DFT results

Calculations on geikielite (MgTiO3) (R-3) (at 5 GPa) with PET-OMAD-S (machine-learned potential) yield an elastic stiffness coefficient c44 of 90.12 GPa, a polycrystalline Poisson's ratio ν (Hill average) of 0.292, a longitudinal acoustic velocity (polycrystalline average) of 8.832 km/s, an aggregate shear-wave velocity VS of 4.789 km/s and an elastic Debye temperature θD of 740.7 K. In the lab, MgTiO3 (R-3) at ambient pressure shows a Debye temperature of 687 K (from elastic constants, from the density and sound velocities measured by Liebermann). In the lab, MgTiO3 (ilmenite structure, R-3) at ambient pressure shows a longitudinal speed of sound of 8.38 km/s (polycrystal) and a transverse speed of sound of 4.49 km/s (polycrystal). With the Bethe-Salpeter equation (on r2SCAN's bands), we obtain for AlCdCl4 (P-3, no. 147) a S1 exciton binding energy (BSE) of 1.004 eV, an energy offset ΔE of the lowest optically bright exciton from the lowest singlet state of 0.000 meV, a total oscillator strength per unit volume of the lowest-energy bright exciton of 2.48 per nm³, a lowest bright exciton oscillator strength for optimally polarised light of 7.4 per nm³ and an E(S1) − E(T1) of 1147.6 meV. Calculations on VK2O2N (Cmce, no. 64) with r2SCAN+rVV10 yield an atomic volume of 16.8 Å3/atom. Calculations on V2SiS (P-6m2) with GGA-PBE yield an atomic volume of 13.4 Å3/atom. With GGA-PBE, we obtain for C15 Pd2Sr a net magnetic moment μ of 0.00 Bohr magnetons per atom. Calculations on Nb7Ba4O15 (P4/mmm, no. 123) with r²SCAN yield an E_form of -2.93 eV atom⁻¹. Calculations on ZnSrNBr (Cmcm, no. 63) with r²SCAN yield an atomic volume of 25.0 Å3/atom. With rev-vdW-DF2, we obtain for Ge2STe (R3m) (-0.75% biaxial strain in the (0001) plane) a bulk modulus B0 of 41 GPa. Calculations on InI (Cmcm, no. 63) (4 GPa) with GGA-PBEsol yield an atomic volume of 30.4 Å3/atom. In experiments on InI (Cmcm) at ambient pressure, the volume is 37.20 Å³/atom (diffraction). With r²SCAN, we obtain for AgCuIrRu (P4mm, no. 99) a minimum optical phonon frequency ω_min at the Γ point (imaginary modes negative) of 92.21 1/cm. Calculations on zinc-blende BP (F-43m) (+1% uniaxial strain along [111]) with PBE+D3(BJ) yield a strain-induced change in total energy of 1.446 meV atom⁻¹ and an applied uniaxial stress (σ > 0 for tension) of 4.148 GPa. With r2SCAN+U, we obtain for NiK3Cl5 (P63/mcm, no. 193) an E_form of -1.76 eV atom⁻¹.